{"formula": "Ca2AcPaSb4", "sg": "P2/m", "xc": "r2SCAN+rVV10", "cell volume per atom [Å^3/atom]": 33.2}
{"formula": "Cd4SnSe5", "sg": "R-3m, #166", "case": "at the lattice parameters of Cd4SnS5", "xc": "DFT-r2SCAN", "mean nearest-neighbour distance [Å]": 2.749, "average of the 6 shortest interatomic distances from the Se site [Å]": 2.766}
{"formula": "amorphous Al73Si16Ti11 oxide", "xc": "r2SCAN+rVV10", "remark": "a learned potential made the glass; this method failed its lab check; its conductivities tend to be low", "AF thermal conductivity at 100 K [W/m·K]": 0.511, "AF thermal conductivity at 150 K [W/m·K]": 0.787, "AF thermal conductivity at 200 K [W/m·K]": 0.996, "AF thermal conductivity at 250 K [W/m·K]": 1.15, "AF thermal conductivity at 400 K [W/m·K]": 1.41, "AF thermal conductivity at 500 K [W/m·K]": 1.50}
{"formula": "MgZn2BeO4", "sg": "I-42m, #121", "xc": "DFT-r2SCAN", "cell volume per atom [Å^3/atom]": 10.3}
{"formula": "Li3Sr2PaSe6", "sg": "C2/m, #12", "xc": "r2SCAN+rVV10", "hull distance [meV atom⁻¹]": 21, "energy of cohesion [eV atom⁻¹]": 4.43, "calculated density [g cm⁻³]": 4.92, "ΔEf with SOC [eV atom⁻¹]": -1.785}
{"formula": "VNiSi", "sg": "P2_1/m, #11", "xc": "DFT-r2SCAN", "largest local spin moment inside an integration sphere [Bohr magnetons]": 1.27}
{"formula": "Ca3ZnAg2", "sg": "P4/mmm, #123", "xc": "DFT-r2SCAN", "bulk resistivity at room temperature [micro-ohm cm]": 17.1}
{"formula": "TlMnGaF6", "sg": "P312, #149", "xc": "r2SCAN+SOC", "spin magnetization μ₀M [T]": 0.39}
{"formula": "Zr4BiSbP2", "sg": "P-6m2, #187", "xc": "DFT-r2SCAN", "Sb quadrupolar coupling constant CQ (absolute value) [MHz]": 77.1, "highest Sb NQR frequency [MHz]": 23.1, "Vzz(P) [×10²¹ V/m²]": 0.41, "EFG asymmetry parameter η at the P site": 0.00}
{"formula": "Ru3Ge", "sg": "Pm-3m, #221", "xc": "r2SCAN+SOC", "density of states within about 0.2 eV of the Fermi energy [states/eV per atom]": 1.098, "maximum spin magnetic moment on a single atom [Bohr magnetons]": 1.090, "magnitude of the largest atomic orbital magnetic moment [Bohr magnetons]": 0.064}
{"formula": "MgInMnCl6", "sg": "P312", "xc": "PBEsol+DMFT", "largest long-lived d-shell local moment in the paramagnetic state [Bohr magnetons]": 4.835, "highest instantaneous on-site magnetic moment of the d electrons [Bohr magnetons]": 4.852}
{"formula": "BaPd2GaAl2", "sg": "Cmcm", "xc": "DFT-r2SCAN", "plasma energy [eV]": 3.37, "Fermi velocity vF (rms) [×10⁵ m/s]": 4.43, "ρλ [×10⁻¹⁶ Ω m²]": 21.1, "minimum plasma frequency [eV]": 3.10, "maximum plasma frequency [eV]": 3.59, "ρλ along the most favorable axis [×10⁻¹⁶ Ω m²]": 15.7}
{"formula": "α-BiFeO3", "expt.": "size of the birefringence 0.34 (at 550 nm, optically negative, 297 K, retardation measured on an oblique cut); BiFeO3 (rhombohedral perovskite, R3c): refractive index 2.6 (at 445 nm, 298 K, approximate peak value, sol-gel film on Si, trace Bi2Fe4O9, spectroscopic ellipsometry)", "xc": "HSE06, on the structure from r2SCAN+U, of the electrons alone, at long wavelengths", "refractive index anisotropy (Δn)": 0.123, "optical index n": 2.513}
{"formula": "Hg2ZnS3", "sg": "Cmc2_1, #36", "xc": "r2SCAN shifted to the HSE06 gap", "n∞": 2.63, "high-frequency dielectric constant ε∞": 6.91, "real part of the complex refractive index at 589 nm": 2.76, "double refraction at long wavelengths": 0.020, "birefringence value (Δn) at λ = 589 nm": 0.031, "direct absorption onset at α = 1 μm⁻¹ [eV]": 1.30}
{"formula": "Cs2GeS4", "sg": "C2/m, #12", "case": "for T = 300 K", "xc": "r2SCAN+rVV10", "third-order force as a percentage of the second-order force for classical thermal displacements": 22, "four-phonon percentage of the total scattering rate of heat-carrying phonons": 11, "percent of lattice heat conduction due to interband phonon tunneling": 13}
{"formula": "TlVTeO6", "sg": "P312, #149", "xc": "DFT-r2SCAN", "hull distance [meV atom⁻¹]": 72, "energy of cohesion [eV atom⁻¹]": 4.45, "calculated density [g cm⁻³]": 5.71, "ΔEf with SOC [eV atom⁻¹]": -1.523}
{"formula": "LiTaTeO6", "sg": "R3, #146", "xc": "DFT-r2SCAN", "vibrational Helmholtz energy A_vib at 50 K [meV atom⁻¹]": 74, "vibrational Helmholtz energy A_vib at 100 K [meV atom⁻¹]": 73, "vibrational Helmholtz energy A_vib at 200 K [meV atom⁻¹]": 66, "vibrational Helmholtz energy A_vib at 298 K [meV atom⁻¹]": 53, "vibrational Helmholtz energy A_vib at 600 K [meV atom⁻¹]": -24, "vibrational Helmholtz energy A_vib at 1000 K [meV atom⁻¹]": -181}
{"formula": "Cs2PbCdBr6", "sg": "Fm-3m", "xc": "r2SCAN+SOC", "spin-orbit-induced spin splitting in the valence band [meV]": 0.00, "linear spin-splitting coefficient for holes [eV Å]": 0.00, "CB spin splitting [meV]": 0.00, "conduction-band spin-splitting coefficient α [eV Å]": 0.00}
{"formula": "TiCrIrGa", "sg": "F-43m, #216", "xc": "r2SCAN+SOC", "m_orb(Ti) for M ∥ [1 −1 1] [Bohr magnetons]": -0.004}
{"formula": "Ba2MnPt3Sb4", "sg": "P-4m2", "xc": "r2SCAN+rVV10", "Mn spin moment magnitude (with SOC) [Bohr magnetons]": 4.14, "total ms (with SOC) [μB per formula unit]": 4.31}
{"formula": "ZrTi3Au4", "sg": "P4mm", "xc": "DFT-r2SCAN", "ρ × λ (worst axis) [×10⁻¹⁶ Ω m²]": 25.8}
{"formula": "ZrRh4Zn2Sn", "sg": "P4/mmm, #123", "xc": "DFT-r2SCAN", "colour parameter L*": 78, "CIE a*": -2, "CIELAB b*": 1, "C* (CIELAB color)": 2}
{"formula": "4H-SiC", "case": "defect pair of a carbon-on-silicon antisite defect and a fluorine interstitial defect", "xc": "DFT-r2SCAN", "remark": "the host may rearrange around C_Si–F_i(+1); C_Si–F_i can rearrange into a lower defect", "E(1+/1-) - E_VBM [eV]": 1.22}
{"formula": "Ba2Zn6Ga3", "sg": "P-62m, #189", "xc": "DFT-r2SCAN", "plasma energy [eV]": 3.50, "Fermi velocity vF (rms) [×10⁵ m/s]": 4.73, "ρλ [×10⁻¹⁶ Ω m²]": 20.4, "minimum plasma frequency [eV]": 2.45, "maximum plasma frequency [eV]": 4.98, "ρλ along the most favorable axis [×10⁻¹⁶ Ω m²]": 10.2}